Calculated properties

protactinium dicarbide (PaC2) (I4/mmm)
functional: r²SCAN, quasi-harmonic to first order, at constant pressure, with the electrons' part, if any
heat capacity at constant pressure at 300 K by r2SCAN: 58.8 J/(mol K)

Ni12Sb3Si (P4/mmm)
functional: r2SCAN
energy above hull: 41 meV/atom
cohesive energy: 4.42 eV/atom
states at Fermi level: 0.77 per eV per atom
unenhanced Sommerfeld coefficient: 29.1 mJ/(mol K²)
density: 9.47 g/cm³
formation energy with spin-orbit coupling: -0.161 eV/atom

amorphous 41.7La2O3-33.3HfO2-13.3Y2O3-11.7Ta2O5 (mol%)
functional: r²SCAN+rVV10
remark: a learned potential made the glass
vibrational entropy at 300 K: 2.85 k_B per atom
zero-point energy: 57.6 meV/atom

Na3Mg6GaP6O24 (R-3c), element: Mg
functional: a learned potential, harmonic, at constant volume, on a structure that the potential relaxed and DFT didn't
harmonic heat capacity at 298 K by a learned potential: 652 J/(mol K)

CrFe3Sc2 (P63/mmc)
functional: r2SCAN
energy above hull: 85 meV/atom
cohesive energy: 4.29 eV/atom
states at Fermi level: 0.70 per eV per atom
unenhanced Sommerfeld coefficient: 9.96 mJ/(mol K²)
density: 5.69 g/cm³

LaLiMg11 (C2/m)
functional: r2SCAN
energy above hull: 9 meV/atom
cohesive energy: 1.94 eV/atom
states at Fermi level: 0.38 per eV per atom
unenhanced Sommerfeld coefficient: 11.7 mJ/(mol K²)
density: 2.22 g/cm³

ErAl3(BO3)4 (R32)
functional: r2SCAN
isochoric heat capacity (50 K): 22 J/(mol K)
isochoric heat capacity (100 K): 80 J/(mol K)
isochoric heat capacity (200 K): 204 J/(mol K)
isochoric heat capacity (298 K): 290 J/(mol K)
isochoric heat capacity (600 K): 412 J/(mol K)
isochoric heat capacity (1000 K): 462 J/(mol K)

Al3AsSb2 (P-3m1)
functional: PBEsol
lowest optical phonon at the zone centre (negative if imaginary): 75.25 cm⁻¹
mean linear thermal expansion coefficient at 300 K: 15.90 10⁻⁶/K
mean Grüneisen parameter at 300 K: 1.878
heat capacity at constant pressure at 300 K: 148.14 J/(mol K)
entropy at 298.15 K: 225.72 J/(mol K)

InY2Zn2 (Cmmm)
functional: r2SCAN
energy above hull: 17 meV/atom
cohesive energy: 3.23 eV/atom
states at Fermi level: 0.71 per eV per atom
unenhanced Sommerfeld coefficient: 8.30 mJ/(mol K²)
density: 6.24 g/cm³

skutterudite rhodium triarsenide (RhAs3)
functional: r2SCAN
energy above hull: 0.0 meV/atom
cohesive energy: 4.01 eV/atom
states at Fermi level: 0.007 per eV per atom
unenhanced Sommerfeld coefficient: 0.064 mJ/(mol K²)
density: 7.09 g/cm³
experiment: density 7.21 g/cm³ (skutterudite, 298 K, X-ray density)

AlLaSi2 (P-3m1)
functional: r2SCAN
vibrational entropy (50 K): 8.4 J/(mol K)
vibrational entropy (100 K): 31.6 J/(mol K)
vibrational entropy (200 K): 77.2 J/(mol K)
vibrational entropy (298 K): 110.8 J/(mol K)
vibrational entropy (600 K): 176.4 J/(mol K)
vibrational entropy (1000 K): 226.8 J/(mol K)

BaGe2Pt (Cmcm)
functional: r2SCAN
energy above hull: 39 meV/atom
cohesive energy: 4.64 eV/atom
states at Fermi level: 0.52 per eV per atom
unenhanced Sommerfeld coefficient: 4.92 mJ/(mol K²)
density: 8.48 g/cm³
formation energy with spin-orbit coupling: -0.756 eV/atom

GaMo6Sb (Pm-3)
functional: PBEsol+DMFT
electronic heat capacity coefficient γ: 10.720 mJ/(mol K²)

AgIrZn4 (C2/m)
functional: r2SCAN
energy above hull: 83 meV/atom
cohesive energy: 2.77 eV/atom
states at Fermi level: 0.29 per eV per atom
unenhanced Sommerfeld coefficient: 4.08 mJ/(mol K²)
density: 10.82 g/cm³
formation energy with spin-orbit coupling: -0.120 eV/atom

Mo3S4Te4W (P-6m2)
functional: PBEsol+DMFT
electronic heat capacity coefficient γ: 5.00 mJ/(mol K²)

AlNiRuV (F-43m)
functional: r2SCAN
energy above hull: 65 meV/atom
cohesive energy: 5.34 eV/atom
states at Fermi level: 0.21 per eV per atom
unenhanced Sommerfeld coefficient: 2.00 mJ/(mol K²)
density: 7.73 g/cm³

layered hexagonal MgMoN2
functional: r2SCAN
volume at 300 K: 9.74 Å³/atom
density at 300 K: 6.32 g/cm³
static bulk modulus: 263 GPa
bulk modulus at 0 K: 256 GPa
bulk modulus at 300 K: 254 GPa
heat capacity at constant pressure at 300 K: 68.4 J/(mol K)
experiment: volume 9.68 Å³/atom (298 K, diffraction)

Al4Ga2IrLa (P4/mmm)
functional: r2SCAN
energy above hull: 0.0 meV/atom
cohesive energy: 4.63 eV/atom
states at Fermi level: 0.29 per eV per atom
unenhanced Sommerfeld coefficient: 5.44 mJ/(mol K²)
density: 6.40 g/cm³
formation energy with spin-orbit coupling: -0.741 eV/atom

AgBiCoIn (Pmn21), -1.5% uniaxial strain along [100]
functional: PBEsol+DMFT
electronic heat capacity coefficient γ: 8.828 mJ/(mol K²)

Ag2Ga3Sc3 (Cmcm)
functional: r2SCAN
energy above hull: 39 meV/atom
cohesive energy: 3.78 eV/atom
states at Fermi level: 0.58 per eV per atom
unenhanced Sommerfeld coefficient: 10.88 mJ/(mol K²)
density: 6.13 g/cm³

ZnRh2O4 (Fd-3m)
functional: first-order quasi-harmonic phonons in HSE06 (with r²SCAN's k-mesh correction)
mean linear thermal expansion at 300 K by HSE06: 4.9 10⁻⁶/K
mean linear thermal expansion from 300 to 1000 K by HSE06: 6.3 10⁻⁶/K
mean Grüneisen parameter at 300 K by HSE06: 1.08
thermal pressure coefficient at 300 K by HSE06: 2.96 MPa/K
Reuss bulk modulus at 300 K by HSE06: 199.1 GPa
heat capacity at constant pressure at 300 K by HSE06: 127.4 J/(mol K)

CoNb4NiW2 (R-3m)
functional: PBEsol+DMFT
electronic heat capacity coefficient γ: 30.136 mJ/(mol K²)

herderite (BeCaFO4P)
functional: r2SCAN
isochoric heat capacity (50 K): 12.8 J/(mol K)
isochoric heat capacity (100 K): 47.2 J/(mol K)
isochoric heat capacity (200 K): 96.0 J/(mol K)
isochoric heat capacity (298 K): 127.2 J/(mol K)
isochoric heat capacity (600 K): 172.0 J/(mol K)
isochoric heat capacity (1000 K): 188.0 J/(mol K)

BaSr2Te3 (P-3m1)
functional: r²SCAN+rVV10
isochoric heat capacity (50 K): 86.4 J/(mol K)
isochoric heat capacity (100 K): 128.4 J/(mol K)
isochoric heat capacity (200 K): 144.0 J/(mol K)
isochoric heat capacity (298 K): 147.0 J/(mol K)
isochoric heat capacity (600 K): 148.8 J/(mol K)
isochoric heat capacity (1000 K): 149.4 J/(mol K)